{"compound": "BiAg₅Ba₂S₆", "space_group": "C2/m", "method": "BEEF-vdW", "volume [Å³/atom]": 24.8}
{"compound": "MgCu₂SiSeS₃", "space_group": "Cm", "system": "vacant Si site (VSi)", "method": "r²SCAN with HSE06 band edges", "remark": "further charges may be stable", "zero phonon line (hole capture at charge -2) [eV]": 1.55, "relaxation energy (hole capture at charge -2) [eV]": 0.11, "emission peak if radiative (hole capture at charge -2) [eV]": 1.45, "emission width at 300 K (hole capture at charge -2) [eV]": 0.17}
{"compound": "NbTl₂FrSe₂S₂", "space_group": "Fmm2", "method": "mBEEF", "hole mass (harmonic mean over directions) [m_e]": 0.751, "energy of mixing from FrTl2NbS4 and FrTl2NbSe4 in the I-42m structure [meV/atom]": -8.892}
{"compound": "Co(0001) on a Zr-terminated orthorhombic perovskite-type SrZrO₃(101) substrate", "method": "r²SCAN+rVV10", "remark": "this method failed a lab check: a work of adhesion's change between two substrates", "work of separation [J/m²]": 1.52, "work of adhesion (at most twice the metal's surface energy) [J/m²]": 1.52, "contact angle [degrees]": 114}
{"compound": "In₅Hg₂Te₂(131) slab", "space_group": "Cmce", "method": "r²SCAN+rVV10", "remark": "perhaps lowered by a distortion", "surface energy [J/m2]": 0.48}
{"compound": "Cd₂CuF₈", "space_group": "C2/m", "method": "r²SCAN + spin-orbit coupling", "magnetic anisotropy constant [MJ/m³]": 0.041, "magnetic anisotropy energy [meV per magnetic atom]": 0.035}
{"compound": "Ba2NiPtN", "space_group": "P4/mmm", "method": "r2SCAN meta-GGA", "plasma frequency [eV]": 3.03, "rms Fermi velocity [×10⁵ m/s]": 5.12, "resistivity times mean free path [×10⁻¹⁶ Ω m²]": 27.6, "lowest plasma frequency [eV]": 1.88, "highest plasma frequency [eV]": 4.53, "resistivity times mean free path along best axis [×10⁻¹⁶ Ω m²]": 12.3}
{"compound": "AgSb₂S₄", "space_group": "C2/c", "system": "121Sb Mössbauer spectrum", "method": "r2SCAN meta-GGA", "mean isomer shift against InSb [mm/s]": -6.54}
{"compound": "PuBeKSe₃", "space_group": "P2₁/m", "method": "r²SCAN+rVV10", "site moments (Pu) [μB]": 4.80}
{"compound": "GaZn₂AgS₄(100) slab", "space_group": "I-42m", "system": "13.7 Å film", "method": "HSE06 hybrid DFT", "surface ionization energy [eV]": 6.81}
{"compound": "C₆H₆BrCuNO₄", "space_group": "P2₁/c", "method": "r²SCAN+rVV10", "mean Bader charge (N) [e]": -0.72, "mean Bader charge (H) [e]": 0.29, "mean Bader charge (Cu) [e]": 1.19, "mean Bader charge (C) [e]": 0.45, "mean Bader charge (O) [e]": -1.08, "mean Bader charge (Br) [e]": -0.59}
{"compound": "kotoite (Mg₃B₂O₆)", "system": "Si incorporated on the B sublattice (SiB)", "method": "r²SCAN with HSE06 band edges", "zero phonon line (hole capture at charge -1) [eV]": 5.07, "relaxation energy (hole capture at charge -1) [eV]": 2.06, "mean phonon energy (hole capture at charge -1) [meV]": 89, "classical barrier to nonradiative capture (hole capture at charge -1) [eV]": 1.10, "emission peak if radiative (hole capture at charge -1) [eV]": 3.01, "emission width at 300 K (hole capture at charge -1) [eV]": 1.04}
{"compound": "SrY4Se5", "space_group": "C2/m", "system": "(110) surface, 7.7 Å film", "method": "r2SCAN meta-GGA", "mean distance to the nearest neighbour [Å]": 2.780, "distance between the film's outermost nuclei [Å]": 7.066, "shortest distance between two atoms [Å]": 2.708}
{"compound": "Sc₂GeS₄", "space_group": "Pnma", "system": "free carriers (electrons)", "method": "r²SCAN + spin-orbit coupling", "highest power factor over relaxation time (300 K) [×10¹⁰ W/(m K² s)]": 11, "highest power factor over relaxation time (600 K) [×10¹⁰ W/(m K² s)]": 27, "highest power factor over relaxation time (900 K) [×10¹⁰ W/(m K² s)]": 38}
{"compound": "NdRhGe2", "space_group": "Cmcm", "method": "r2SCAN meta-GGA", "shear modulus [GPa]": 38.8, "Young's modulus [GPa]": 104, "Poisson ratio": 0.35, "density [g/cm³]": 8.15, "hydrostatic bulk modulus [GPa]": 111, "universal anisotropy index": 0.36}
{"compound": "InAgTe₂", "space_group": "I-42d", "method": "rev-vdW-DF2", "formation energy [eV/atom]": -0.21, "experimental value": "formation enthalpy -115.1 kJ/mol (powder, 298 K, solid-state EMF at 420-489 K)"}